Calculated properties

According to r2SCAN with HSE06 band edges, a substitutional fluorine impurity at the sulfur site (F_S) in Cu2In2SeS3 in C2, no. 5 (site 4c at 0.25 0.74 0.72, in the growth that favours it most) (remark: further charges may be stable) has a charge-state +1 formation energy (EF at the VB maximum) of 0.39 eV and a charge-state -1 formation energy (EF at the VB maximum) of 2.35 eV.

According to r2SCAN+U, Ba2V5O8(PO4)4 in Cm, no. 8 has a magnetization of 0.023 T.

At the LDA level, Y3PSbAs in P4/mmm (1 + 1 superlattice) shows an atomic volume of 24.1 Å³/atom.

According to PBEsol+DMFT at 600 K, Pb3Ni3O11 in Pn-3 (double counting: following, bands: pbesol, kelvin: 600) has a proportion of states on the magnetic ions at the poorer edge of the DMFT band gap, defined as 0 if the gap is absent or set by a broad band of 0.00 %.

At the r2SCAN+rVV10 level, Ba2MnGaSe5 in Cmc21, no. 36 shows a barium 5d density of states at the Fermi energy per eV per barium atom of 0.076, a manganese 3d density of states at the Fermi energy per eV per manganese atom of 0.52, a gallium 4s density of states at the Fermi energy per eV per gallium atom of 0.004, a gallium 4p density of states at the Fermi energy per eV per gallium atom of 0.023 and a selenium 4p density of states at the Fermi energy per eV per selenium atom of 0.32.

According to GGA-PBEsol, M-type LuTaO4 (-2.4% biaxial strain in the (001) plane, other dimensions held) has a minimum optical phonon frequency ω_min at the Γ point (imaginary modes negative) of 115.5 1/cm, a relative permittivity εr (electronic contribution, averaged over directions) of 4.930 and a mean long-wavelength refractive index of 2.220. Experimentally, unstrained LuTaO4 (M'-type fergusonite, P2/a, P2/c) has an electronic permittivity of 4.18 (ceramic, 300 K, infrared reflectivity fit).

At the rVV10 level, AuF2 in Cmce, no. 64 shows a minimum optical phonon frequency ω_min at the Γ point (imaginary modes negative) of 56.38 1/cm.

At the RPBE level, the (0001) surface of TiReSi in P-62m (slab: large) shows a hydrogen adsorption energy calculated with the RPBE functional of -0.902 eV.

At the r²SCAN level, BaSi7N10 in Pc, no. 7 shows a ferroelectric switching barrier (upper bound) of 274 meV atom⁻¹, an upper bound on the polar well depth of 228 meV atom⁻¹, an upper bound on the theoretical polarization switching field of 121 MV/cm and an energy of the nonpolar reference structure relative to the polar phase of 241 meV atom⁻¹.

At the optB86b-vdW level, WRu in Imma shows an electronic DOS in a window of about ±0.2 eV centered on the Fermi energy of 1.083 states/eV per atom and an average band velocity magnitude at EF of 3.170 10⁵ m/s.

According to GGA-PBEsol, LiAlC in F-43m, no. 216 (remark: doubtful: two programs disagree under PBEsol) has an E_f of -0.13 eV/atom.

At the HSE06 level, NaGeSbO5 in C2/c, no. 15 shows a computed energy gap of 4.14 eV.

At the HSE06 level, Fr2ZnFe(CN)6 in Fm-3m, no. 225 shows a computed energy gap of 5.72 eV.

At the HSE06 level, CsAlSnF6 in Cm, no. 8 shows a computed direct band gap of 6.29 eV, a computed fundamental gap including spin–orbit effects of 5.69 eV and a computed direct band gap with SOC of 6.23 eV.

According to r2SCAN-L, ZrMnPt2 in I-4m2, no. 119 (spins parallel) has a magnetization M of 0.93 μB per atom.

According to r²SCAN, Ti4Ni2Al5 in P2/m, no. 10 has a Ni–Ni nearest-neighbor distance of 2.42 angstrom, a first-neighbor distance r(Ti–Ni) of 2.46 angstrom, a first-neighbor distance r(Ni–Al) of 2.54 angstrom and an Al–Al nearest-neighbor distance of 2.67 angstrom.